thortveitite-type O7Si2Y2 by HSE => theoretical lowest direct bandgap 6.59 eV
I2MnO6 in P2_1, No. 4 by r²SCAN => rigidity modulus 19.4 GPa, modulus of elasticity 48.3 GPa, Poisson's ratio σ 0.24, calculated density 4.84 g/cc, bulk modulus (K) 23.0 GPa, universal anisotropic index 3.0 [experiment: I2MnO6 (hexagonal): density 4.9 g/cm³ (298 K)]
BiCr2O6Y in R3, No. 146 by r2SCAN+U => rigidity modulus 84.7 GPa, modulus of elasticity 215 GPa, Poisson's ratio σ 0.27, calculated density 7.19 g/cc, bulk modulus (K) 146 GPa, universal anisotropic index 0.48
GeMg2O4 in Cmc2_1, No. 36 by r2SCAN0, of the electrons alone, at long wavelengths => birefringence 0.048, real part of the refractive index 1.774 [experiment: GeMg2O4 (spinel, Fd-3m): refractive index 1.768 (at 589 nm)]
OZr3 in R32, No. 155, calculated at 300 K by r²SCAN => third-order anharmonic force in classically sampled thermal configurations as a percent of the harmonic force 14, 4ph percentage of the scattering rate of heat-carrying modes 3, percentage contribution of tunneling to thermal conductivity 2
NaO6TaY2 in R3, No. 146 by r²SCAN => electron effective mass for density of states calculations 13 m0, effective density of states in the conduction band at room temperature 1.2e+21 cm^-3, energy offset of the second conduction band from the first 0.03 eV, effective mass of holes 12 m0, hole density-of-states effective mass 30 m0, 300 K effective density of valence-band states NV 4.1e+21 cm^-3
CuFeIn2Rh4 in P4/mmm, No. 123, neutral point defect V_{Fe}, iron-rich environment by r²SCAN (remark: ends as Rh on Fe's site beside a vacancy of Rh) => unrelaxed E_form 2.49 eV, Δμ_tot -3.1 μ_B
CuScSiTe4 in I-4 by LDA => average volume per atom 30.4 A^3/atom
PbSe3 in P2_1/m, No. 11 by r2SCAN+rVV10 shifted to the HSE06 gap => theoretical offset of the absorption onset above the band gap 0.13 eV, absorption threshold for vertical transitions at α = 10 μm⁻¹ 0.93 eV, direct-transition absorption coefficient α(589 nm) 31 per μm, theoretical maximum power conversion efficiency of a 0.5 μm thick solar cell from direct absorption 12.7 %
Ag2GaInSe4 in I-4, No. 82 by r²SCAN => theoretical lowest direct band-gap energy E_dir 0.617 eV [experiment: AgGa0.5In0.5Se2 (alloy, I-42d): band gap 1.4 eV (optical transmission edge)]
Br2InRb in Pmmn, No. 59 by r2SCAN+rVV10 shifted to the HSE06 gap => refractive index extrapolated to infinite wavelength 1.96, ε∞ 3.84, index of refraction at 589 nm 2.06, double refraction at long wavelengths 0.084, Δn at 589 nm 0.145, Abbe no. 11
C35H24N2O14Rh2 in P-1, No. 2 by r2SCAN+rVV10 => rigidity modulus 6.1 GPa, modulus of elasticity 15.8 GPa, Poisson's ratio σ 0.30, calculated density 1.79 g/cc, bulk modulus (K) 11.8 GPa, universal anisotropic index 5.3
AuGe2Pd8 in Immm, No. 71 by r²SCAN => theoretical VBM–CBM gap 0.00 eV
CuNi in Pnma, No. 62 by r²SCAN => shortest Ni–Cu distance 2.46 Å
Cu2GaO4Sc in P-3m1, No. 164, point defect Sc_{Cu} by r2SCAN with HSE06 band edges (remark: further charges may be stable) => number of unpaired spins in charge state +2 0.00, number of unpaired spins in charge state +1 1
Ca2ScSbO6 in P21/c, Si on Sb's site by HSE => (0/-1) CTL above the VBM 1.29 eV, (0/-1) CTL below the CBM 4.49 eV
Rb5Te5U in C2/m, No. 12 by r2SCAN+rVV10 => splitting between the top valence band and the next same-spin band 0.00 eV
Ag3Bi4Y3 in I-43d, No. 220 by r2SCAN+SOC => r2SCAN+SOC band gap 0.49 eV
wurtzite AsGa, calculated at 600 K by r²SCAN => median mean free path of heat-carrying phonons 63 nm, median speed of heat-carrying phonons 2.6 km/s, median heat-carrier lifetime 21 ps
SrSnAs in Cmcm by GGA-PBEsol (remark: doubtful) => D(E) averaged from about 0.2 eV below to about 0.2 eV above EF 0.390 states/eV per atom
Fm-3m Pt(111) on P-3m1 Hf2N2S(0001), fit 2 by r2SCAN+rVV10 (remark: this method failed a lab check: work of separation) => work of separation 2.32 J/m^2
TiAuZn in P-6m2 by r²SCAN => 3d-projected electron count per Ti site in the occupied bands 3.0, Ti 3d-band center vs. EF (occupied states) -1.62 eV, 5d-projected electron count per Au site in the occupied bands 9.6, Au 5d-band center vs. EF (occupied states) -5.23 eV, 3d-projected electron count per Zn site in the occupied bands 9.9, Zn 3d-band center vs. EF (occupied states) -7.51 eV
Cr11NiS16 in P-1, No. 2 by r²SCAN => free-carrier plasma frequency 1.18 eV, rms electron group velocity at EF 1.98 ×10⁵ m/s, ρ0 × λ 76.6 ×10⁻¹⁶ Ω m², ωp,min 0.79 eV, ωp,max 1.39 eV, resistivity × MFP along the best axis 56.1 ×10⁻¹⁶ Ω m²
IrPdV2 in P4/mmm, No. 123 by r²SCAN => shortest V–Ir distance 2.64 Å, distance between nearest palladium atoms 2.73 Å
Ca3N4 in C2/m by r²SCAN => reflectance at 450 nm 37 %, reflectance at 550 nm 34 %, reflectance at 633 nm 40 %, reflectance at 650 nm 43 %
Mg2N4NbTa in P2/m, No. 10 by r²SCAN => real part of the relative permittivity at 633 nm 1.3, ε2 at 633 nm 0.76
AcBr6CsSr in P-31c, No. 163 by r2SCAN+rVV10 => energy above the convex hull 102 meV per atom, atomization energy per atom 3.96 eV atom⁻¹, calculated density 3.86 g/cc, E_form (SOC) -2.243 eV atom⁻¹
Ba2O6TaY in C2/m, No. 12 by GGA-PBEsol => lowest zone-centre optic mode frequency (negative when imaginary) 36.50 cm^-1, ⟨ε∞⟩ 4.691, n∞ (orientational average) 2.166
Ba2FHTe in I-4m2, No. 119 by r²SCAN => r2SCAN band gap before spin-orbit correction 2.24 eV
NaAlTe2 in I-42d by HSE06+D3 => average volume per atom 30.7 A^3/atom
CaF4V in C2/c, No. 15, calculated at 300 K by r2SCAN+U => upper cut-off frequency enclosing 50% of the integrated spectral thermal conductivity κ(ω) for 100 nm grains 86 cm^-1, upper cut-off frequency enclosing 90% of the integrated spectral thermal conductivity κ(ω) for 100 nm grains 283 cm^-1
GdTbCu2O2Te2 in P4mm by HSE (remark: 4f levels left out) => theoretical VBM–CBM gap 2.18 eV